First-principles data

formula & space group & case & expt. & method & volume [Å^3/atom] \\
\hline
monoclinic B₄N₂PSb & Cm & biaxially strained by -3% in the (100) plane & - & rev-vdW-DF2 & 11.0 \\
tetragonal Mg₇MoSb₁₆Sn₈ & P4̄ & - & - & r2SCAN+rVV10 & 34.0 \\
tetragonal MnNbRuTa & P4mm & - & - & r²SCAN & 14.9 \\
tetragonal Mg₄Sc₅Y & P4/mmm & - & - & r²SCAN & 24.5 \\
tetragonal Au₃Ca₅ & I4/mcm & - & volume = 27.83 Å³/atom (diffraction) & r2SCAN+rVV10 & 27.3 \\
orthorhombic BaGa₄Y₄ & Pmmn & - & - & r2SCAN+rVV10 & 27.8 \\
orthorhombic CoIrRhV & Pmmm & biaxially strained by +1.6% in the (001) plane & - & GGA-PBEsol & 12.8 \\
NaCrPu2N4 & Cmcm & - & - & r²SCAN & 15.3 \\
trigonal CsCuFI & P3m1 & - & - & r2SCAN+rVV10 & 28.3 \\
bcc chromium metal & - & biaxially strained by +1% in the (001) plane & unstrained Cr (Im-3m): volume = 11.99 Å³/atom (diffraction) & TPSS & 11.3 \\
triclinic AsBiCuO₅ & P1̄ & - & - & r2SCAN+U & 13.7 \\
cubic CoO₄Ru₂ & Fd3̄m & - & - & r2SCAN+U & 11.0 \\